Simulation summary

Q: What does DFT-r2SCAN give for MgNi$_{2}$Ti$_{2}$ (P4/mbm)?
A: The convex hull distance ΔE$_{hull}$ is 21 meV atom⁻¹, the crystal binding energy relative to isolated atoms is 4.38 eV per atom, the total density of states (TDOS) at E$_{F}$ is 0.59 per eV per atom, the bare electronic specific heat coefficient γ is 7.00 mJ/(mol K²) and the density is 5.41 g/cm^3.

Q: What does PBEsol+DMFT give for AsCuPdSbSr (P4/nmm)?
A: The electronic specific-heat coefficient γ is 4.000 mJ/(mol K²).

Q: What does DFT-r2SCAN give for Sc4BiAsTe2 (P2/m)?
A: The convex hull distance ΔE$_{hull}$ is 61 meV atom⁻¹, the crystal binding energy relative to isolated atoms is 4.49 eV per atom, the total density of states (TDOS) at E$_{F}$ is 0.54 per eV per atom, the bare electronic specific heat coefficient γ is 10.08 mJ/(mol K²), the density is 6.04 g/cm^3 and the formation energy with SOC is -1.258 eV per atom.

Task: estimate the DFT-r2SCAN result for B$_{6}$Ca$_{3}$Ir$_{8}$ (Fmmm).
Answer: convex hull distance ΔE$_{hull}$ 0.0 meV atom⁻¹, crystal binding energy relative to isolated atoms 6.61 eV per atom, total density of states (TDOS) at E$_{F}$ 0.19 per eV per atom, bare electronic specific heat coefficient γ 7.5 mJ/(mol K²), density 12.37 g/cm^3 and formation energy with SOC -0.683 eV per atom

Q: What does PBEsol+DMFT give for Cu$_{3}$Ni$_{4}$ (I4/mmm) (+0.75% biaxial strain in the (001) plane)?
A: The electronic specific-heat coefficient γ is 64.834 mJ/(mol K²).

Task: estimate the DFT-r2SCAN result for BaPd2As2 (P4/nmm).
Answer: convex hull distance ΔE$_{hull}$ 16 meV atom⁻¹, crystal binding energy relative to isolated atoms 4.03 eV per atom, total density of states (TDOS) at E$_{F}$ 0.56 per eV per atom, bare electronic specific heat coefficient γ 6.65 mJ/(mol K²) and density 7.85 g/cm^3
In the lab, BaPd2As2 (P4/mmm) shows a Sommerfeld coefficient of 4.79 mJ/(mol K²) (from 0.45 to 5 K, from the heat capacity, on a single crystal).

Q: What does DFT-r2SCAN give for Sc7Hf (Fm-3m)?
A: The convex hull distance ΔE$_{hull}$ is 113 meV atom⁻¹, the crystal binding energy relative to isolated atoms is 4.21 eV per atom, the total density of states (TDOS) at E$_{F}$ is 1.54 per eV per atom, the bare electronic specific heat coefficient γ is 29.04 mJ/(mol K²), the density is 4.17 g/cm^3 and the formation energy with SOC is 0.110 eV per atom.

Q: What does PBEsol+DMFT give for GeRu (Pm$\bar{3}$m)?
A: The electronic specific-heat coefficient γ is 0.880 mJ/(mol K²).

Q: What does r2SCAN+rVV10 give for BaBiPdSn (Cmcm)?
A: The convex hull distance ΔE$_{hull}$ is 21 meV atom⁻¹, the crystal binding energy relative to isolated atoms is 3.97 eV per atom, the total density of states (TDOS) at E$_{F}$ is 0.37 per eV per atom, the bare electronic specific heat coefficient γ is 3.52 mJ/(mol K²), the density is 8.18 g/cm^3 and the formation energy with SOC is -0.799 eV per atom.

Task: estimate the DFT-r2SCAN result for Ti4MoN4 (I4/m).
Answer: convex hull distance ΔE$_{hull}$ 98 meV atom⁻¹, crystal binding energy relative to isolated atoms 6.46 eV per atom, total density of states (TDOS) at E$_{F}$ 0.29 per eV per atom, bare electronic specific heat coefficient γ 6.03 mJ/(mol K²) and density 6.10 g/cm^3

Q: What does DFT-r2SCAN give for OTi$_{3}$Zn (Cmcm)?
A: The convex hull distance ΔE$_{hull}$ is 0.0 meV atom⁻¹, the crystal binding energy relative to isolated atoms is 4.98 eV per atom, the total density of states (TDOS) at E$_{F}$ is 0.62 per eV per atom, the bare electronic specific heat coefficient γ is 7.25 mJ/(mol K²) and the density is 5.58 g/cm^3.

Q: What does DFT-r2SCAN give for Sc4MgIr5 (P4/mmm)?
A: The convex hull distance ΔE$_{hull}$ is 4 meV atom⁻¹, the crystal binding energy relative to isolated atoms is 6.34 eV per atom, the total density of states (TDOS) at E$_{F}$ is 0.22 per eV per atom, the bare electronic specific heat coefficient γ is 5.2 mJ/(mol K²), the density is 11.96 g/cm^3 and the formation energy with SOC is -0.973 eV per atom.

Task: estimate the PBEsol+DMFT result for the (100) face of LaPdRhSi$_{2}$ (I$\bar{4}$m2) (4.1 Å film).
Answer: electronic specific-heat coefficient γ 11.075 mJ/(mol K²)

Q: What does PET-OMat, harmonic, at constant volume, on a structure that the potential relaxed and DFT didn't give for Sc3RhB2 (Pmmm)?
A: The harmonic vibrational heat capacity at T = 298 K using a machine-learning force field (MLFF) is 120.0 J/(mol K).

Task: estimate the DFT-r2SCAN result for antifluorite CMg$_{2}$.
Answer: phonon entropy S$_{ph}$(50 K) 1.5 J/(mol K), phonon entropy S$_{ph}$(100 K) 9.0 J/(mol K), phonon entropy S$_{ph}$(200 K) 31.2 J/(mol K), phonon entropy S$_{ph}$(298 K) 52.2 J/(mol K), phonon entropy S$_{ph}$(600 K) 98.1 J/(mol K) and phonon entropy S$_{ph}$(1000 K) 135.0 J/(mol K)

Task: estimate the r2SCAN+rVV10 result for Si–Zr–Ta–O glass (12.4 at.% Si, 9.8 at.% Zr, 9.5 at.% Ta and 68.3 at.% O) (remark: a learned potential made the glass).
Answer: vibrational entropy S$_{vib}$ at 300 K 2.14 k_B per atom and zero point energy E$_{ZP}$ 82.8 meV atom⁻¹

Task: estimate the r2SCAN+rVV10 result for La4SiAsTe2 (P2/m).
Answer: convex hull distance ΔE$_{hull}$ 0.0 meV atom⁻¹, crystal binding energy relative to isolated atoms 5.38 eV per atom, total density of states (TDOS) at E$_{F}$ 0.31 per eV per atom, bare electronic specific heat coefficient γ 5.76 mJ/(mol K²), density 5.94 g/cm^3 and formation energy with SOC -1.652 eV per atom

Q: What does DFT-r2SCAN give for Au$_{5}$Ca$_{6}$Ga (Immm)?
A: The convex hull distance ΔE$_{hull}$ is 46 meV atom⁻¹, the crystal binding energy relative to isolated atoms is 3.46 eV per atom, the total density of states (TDOS) at E$_{F}$ is 0.57 per eV per atom, the bare electronic specific heat coefficient γ is 16.0 mJ/(mol K²), the density is 7.60 g/cm^3 and the formation energy with SOC is -0.758 eV per atom.

Q: What does PBEsol+DMFT give for CsCl-type GaRh?
A: The electronic specific-heat coefficient γ is 1.586 mJ/(mol K²).

Q: What does harmonic phonons (r2SCAN+U, with PBEsol+U's Born charges) give for Cu3Mo2O9 (Pnma)?
A: The high-to-low edge ratio of the lowest vibrational band gap in r2SCAN with a Hubbard U correction (1 if no gap exists) is 1.16, the vibrational zero-point energy at the r2SCAN+U level is 67.9 meV atom⁻¹, the r2SCAN+U vibrational entropy S$_{vib}$ at 298 K is 316 J/(mol K) and the r2SCAN+U harmonic constant-volume heat capacity at 298 K is 265 J/(mol K).

Task: estimate the DFT-r2SCAN result for Ni$_{3}$Pt$_{4}$ (R3).
Answer: convex hull distance ΔE$_{hull}$ 47 meV atom⁻¹, crystal binding energy relative to isolated atoms 5.32 eV per atom, total density of states (TDOS) at E$_{F}$ 0.97 per eV per atom, bare electronic specific heat coefficient γ 16.10 mJ/(mol K²), density 16.7 g/cm^3 and formation energy with SOC -0.074 eV per atom

Task: estimate the DFT-r2SCAN result for non-crystalline CoB (atomic ratio Co:B = 84:16) (remark: a learned potential made the glass).
Answer: vibrational entropy S$_{vib}$ at 300 K 3.21 k_B per atom and zero point energy E$_{ZP}$ 45.3 meV atom⁻¹

Q: What does DFT-r2SCAN give for Ni3Zn2Sb (P-3m1)?
A: The convex hull distance ΔE$_{hull}$ is 99 meV atom⁻¹, the crystal binding energy relative to isolated atoms is 3.40 eV per atom, the total density of states (TDOS) at E$_{F}$ is 0.44 per eV per atom, the bare electronic specific heat coefficient γ is 6.24 mJ/(mol K²), the density is 9.16 g/cm^3 and the formation energy with SOC is -0.152 eV per atom.

Q: What does DFT-r2SCAN give for HfN$_{4}$Ti$_{3}$ (Pm$\bar{3}$m)?
A: The convex hull distance ΔE$_{hull}$ is 37 meV atom⁻¹, the crystal binding energy relative to isolated atoms is 6.85 eV per atom, the total density of states (TDOS) at E$_{F}$ is 0.41 per eV per atom, the bare electronic specific heat coefficient γ is 7.68 mJ/(mol K²), the density is 7.76 g/cm^3 and the formation energy with SOC is -1.899 eV per atom.

Task: estimate the DFT-r2SCAN result for LaSr$_{3}$Zn$_{4}$ (P4/mmm).
Answer: convex hull distance ΔE$_{hull}$ 42 meV atom⁻¹, crystal binding energy relative to isolated atoms 2.11 eV per atom, total density of states (TDOS) at E$_{F}$ 0.62 per eV per atom, bare electronic specific heat coefficient γ 11.68 mJ/(mol K²) and density 4.83 g/cm^3

Task: estimate the DFT-r2SCAN result for B$_{2}$Mg$_{2}$MnRh$_{5}$ (P4/mbm).
Answer: convex hull distance ΔE$_{hull}$ 0.0 meV atom⁻¹, crystal binding energy relative to isolated atoms 5.21 eV per atom, total density of states (TDOS) at E$_{F}$ 0.35 per eV per atom, bare electronic specific heat coefficient γ 8.2 mJ/(mol K²) and density 8.28 g/cm^3

Task: estimate the DFT-PBEsol result for BaSiSr (F$\bar{4}$3m).
Answer: lowest optical phonon frequency at Γ (imaginary shown as negative) 97.57 cm⁻¹, α$_{V}$/3 (300 K) 14.96 ppm/°C, Grüneisen parameter at 300 K 1.084, isobaric heat capacity at 300 K 73.83 J/(mol K) and 298.15 K entropy 133.11 J/(mol K)

Task: estimate the PBEsol+DMFT result for MoRh$_{6}$Sn (P4/mmm) (-2% biaxial strain in the (001) plane).
Answer: electronic specific-heat coefficient γ 11.952 mJ/(mol K²)

Q: What does DFT-r2SCAN give for CoFe$_{3}$ (P2$_{1}$/m)?
A: The convex hull distance ΔE$_{hull}$ is 52 meV atom⁻¹, the crystal binding energy relative to isolated atoms is 4.76 eV per atom, the total density of states (TDOS) at E$_{F}$ is 0.42 per eV per atom, the bare electronic specific heat coefficient γ is 4.00 mJ/(mol K²) and the density is 8.18 g/cm^3.

Task: estimate the PBEsol+DMFT result for Al$_{2}$Ti$_{2}$W (C2/m) (at 15 GPa).
Answer: electronic specific-heat coefficient γ 9.990 mJ/(mol K²)

Q: What does r2SCAN+rVV10 give for CGe$_{3}$Te$_{4}$Y$_{8}$ (R$\bar{3}$m)?
A: The convex hull distance ΔE$_{hull}$ is 42 meV atom⁻¹, the crystal binding energy relative to isolated atoms is 5.35 eV per atom, the total density of states (TDOS) at E$_{F}$ is 0.08 per eV per atom, the bare electronic specific heat coefficient γ is 2.9 mJ/(mol K²), the density is 5.77 g/cm^3 and the formation energy with SOC is -1.307 eV per atom.

Task: estimate the DFT-r2SCAN result for MgCN2 (R-3m).
Answer: lowest optical phonon frequency at Γ (imaginary shown as negative) 265.2 cm⁻¹, α$_{V}$/3 (300 K) 10.31 ppm/°C, linear thermal expansivity normal to the c-axis at 300 K 14.03 ppm/°C, α$_{c}$ at 300 K 2.869 ppm/°C, Grüneisen parameter at 300 K 1.244 and isobaric heat capacity at 300 K 64.56 J/(mol K)